Simulation summary

At the DFT (r2SCAN) level, La3RhIn2Al3 (P-62m) shows an average Bader charge of La of 1.32 e, an average Bader charge of Rh of -2.03 e, an average Bader charge of In of -1.27 e and an average Bader charge of Al of 0.21 e. According to r2SCAN+rVV10 with HSE06 band edges, monolayer BiOI on Au(100) (remark: this method failed a lab check: a barrier's change between two contacts, against spectra) has a Schottky barrier Φp of 2.35 eV. According to DFT (r2SCAN), orthorhombic ZrAs2O7 (#58) has an atomic volume of 17.9 Å^3/atom. According to r2SCAN+rVV10, the (100) surface of CaRhSb2 (P4/nmm) (8.6 Å film) has a computed energy gap of 0.00 eV. At the DFT (r2SCAN) level, monoclinic SnSi2S6 (#15) shows a largest phonon frequency in the Brillouin zone of 587 cm^-1, a maximum ωLO(Γ) of 587 cm^-1, a centroid of the phonon DOS of 266 cm^-1, an equivalent Debye temperature for the first phonon frequency moment of 509 K, a largest phonon band gap of 55 cm^-1 and a zero-point energy correction of 49.4 meV/atom. At the r2SCAN + spin-orbit coupling level, tetragonal CrPt9Al2 (#123) shows a Cr orbital moment for magnetization along the c axis of 0.101 Bohr magnetons. At the DFT (r2SCAN) level, tetragonal Ti3CoIr2 (#123) shows a ΔEf of -0.76 eV atom⁻¹. According to r2SCAN+rVV10, monoclinic HfSe3 (001)/orthorhombic Sn2S3 (101) has an interfacial work of separation of 0.150 J/m2, a shortest film–substrate distance of 3.61 Å and an interface dipole of -0.0740 eV. At the DFT (r2SCAN) level, RhPt6In (C2/m) shows a saturation magnetization of 0.18 T and a spin polarization ratio at the Fermi level of -12 %. At the DFT (LDA) level, a (113)-oriented tetragonal ordered Ba0.5Ca0.5Sn3 surface (#123) shows a surface energy σ of 0.56 J/m2. At the HISS level, Mn8GaGe3 (Amm2) shows a computed energy gap of 0.00 eV. At the PET-OMat-S (machine-learned potential) level, tetragonal Pt3ZnGa2 (#123) shows a Voigt–Reuss–Hill shear modulus of 30.62 GPa, a Young's modulus (Voigt–Reuss–Hill average) of 86.51 GPa, an elastic tensor component C11 of 183.4 GPa, an elastic tensor component C12 of 169.8 GPa, an elastic tensor component C13 of 119.2 GPa and an elastic tensor component C33 of 311.6 GPa. At the DFT (r2SCAN) level, MgVCo2 (P4/mmm) shows a V 3d partial density of states at the Fermi level per eV per V atom of 0.35 and a Co 3d partial density of states at the Fermi level per eV per Co atom of 0.30. At the DFT (r2SCAN) level, trigonal AuCuGa (#156) shows a density of electronic states g(E) within roughly 0.2 eV on either side of the Fermi level of 0.284 states/eV per atom, a mean Fermi velocity ⟨vF⟩ of 9.456 10⁵ m/s, a ħω_p (directional average) of 7.460 eV, an ωp (basal plane) of 7.920 eV, a c-axis Drude plasma frequency of 6.440 eV and a mean ρ0 × λ over crystal directions of 9.915 10⁻¹⁶ Ω m². At the r2SCAN+rVV10 level, non-crystalline aluminum lead germanium zirconium oxide (Pb/(Al+Pb+Ge+Zr) = 0.23, Ge/(Al+Pb+Ge+Zr) = 0.16, Zr/(Al+Pb+Ge+Zr) = 0.15) (remark: a learned potential made the glass) shows a mass density of 5.09 g/cc. At the DFT (r2SCAN) level, tetragonal CaPtGa3 (#107) shows an ε2^inter(0.5 eV) of 32, an ε2^inter(0.75 eV) of 28, an ε2^inter(1 eV) of 30, an ε2^inter(1.25 eV) of 33, an ε2^inter(1.5 eV) of 34 and an ε2^inter(2 eV) of 18. According to r2SCAN+rVV10, Cmc21 K2S3(110) on Fddd RuAl2(111) has an interfacial work of separation of 1.38 J/m2, a shortest film–substrate distance of 2.17 Å and an interface dipole of -0.585 eV. According to DFT (r2SCAN), La6In2Sb (P-62m) has an electron occupation of the 5d subshell per lanthanum atom of 2.1, an EF-referenced center of mass of the occupied La 5d partial DOS of -1.28 eV, an electron occupation of the 4f subshell per lanthanum atom of 0.1, an EF-referenced center of mass of the occupied La 4f partial DOS of -0.95 eV, an electron occupation of the 5s subshell per indium atom of 1.2 and an EF-referenced center of mass of the occupied In 5s partial DOS of -5.07 eV. At the r2SCAN+U level, monoclinic Cu2VO3(AsO4) (#8) shows an average Bader charge of Cu of 1.33 e, an average Bader charge of V of 2.33 e, an average Bader charge of As of 2.85 e and an average Bader charge of O of -1.12 e. At the r2SCAN0 level, monoclinic Bi2Hg3S2Cl8 (#12) shows an atomic volume of 27.2 Å^3/atom. Experiment gives it a volume of 26.40 Å³/atom (293 K, diffraction). At the hybrid DFT (HSE06) level, Nb on Sn's site in 2H-SnS2 (P-3m1) shows an emission linewidth at 300 K for hole capture by the 0 charge state of 0.34 eV. According to r2SCAN+rVV10, triclinic C6H20FeN14O8 (#2) has a B/G of 2.53, a longitudinal speed of sound of 4.54 km/s, a shear-wave speed cs of 2.31 km/s, an average sound velocity of 2.59 km/s, a Debye characteristic temperature of 369 K and a lower limit of lattice thermal conductivity of 1.2 W/mK. At the DFT (r2SCAN) level, a (001)-oriented orthorhombic Zr8ZnAl5 surface (#65) shows a surface energy σ of 2.02 J/m2. At the DFT (r2SCAN) level, monoclinic YP5O14 (#15) (for T = 300 K) shows an a-axis lattice thermal conductivity of a single 100 nm grain of 1.4 W/mK, a b-axis κph within one 100 nm crystallite of 1.4 W/mK and a lattice thermal conductivity along the c axis within a single 100 nm grain of 1.2 W/mK. At the DFT (r2SCAN) level, hexagonal Cu3Ge (#194) (remark: metallic, and in good metals electrons carry most of the heat) shows a Wiedemann–Franz estimate of κe at T = 300 K of 97 W/mK, a B/G of 2.94, a longitudinal speed of sound of 4.88 km/s, a shear-wave speed cs of 2.36 km/s, an average sound velocity of 2.65 km/s, a Debye characteristic temperature of 342 K and a lower limit of lattice thermal conductivity of 1.0 W/mK. According to DFT (r2SCAN), monoclinic BaV2O6 (#12) has a computed energy gap of 3.26 eV. At the DFT (r2SCAN) level, Hf2Ru5B4 (Pbam) shows an ε2^inter(0.5 eV) of 21, an ε2^inter(0.75 eV) of 20, an ε2^inter(1 eV) of 19, an ε2^inter(1.25 eV) of 18, an ε2^inter(1.5 eV) of 17 and an ε2^inter(2 eV) of 20. At the AM05 level, IrRu3 (Pm-3m) shows a ΔEf of 0.02 eV atom⁻¹. According to DFT (r2SCAN), a (10-11)-oriented rhombohedral Ir3Cu2 surface (#166) (film 9.2 angstroms in thickness) has a work function Φ of 5.09 eV. At the hybrid DFT (HSE06) level, MgMn2GaO6 (P1) shows a largest absolute integrated magnetization in any Mn atomic sphere of 3.33 Bohr magnetons. At the DFT (r2SCAN) level, YRu2SiP (I4mm) shows an EFG Vzz (Y) of -6.94 ×10²¹ V/m², an yttrium electric field gradient (EFG) asymmetry parameter of 0.00, an EFG Vzz (Ru) of 2.58 ×10²¹ V/m², a ruthenium electric field gradient (EFG) asymmetry parameter of 0.53, an absolute value of eQV_zz/h at the ruthenium nucleus of 28.7 MHz and a highest Ru NQR frequency of 8.20 MHz. At the r2SCAN+U level, triclinic Mn3Ti3Sb2O16 (#1) shows an electron effective mass at 10° from [1−10] of 1.2 m0, an electron effective mass at 11° from [110] of 2.4 m0 and an electron effective mass along [001] of 47 m0.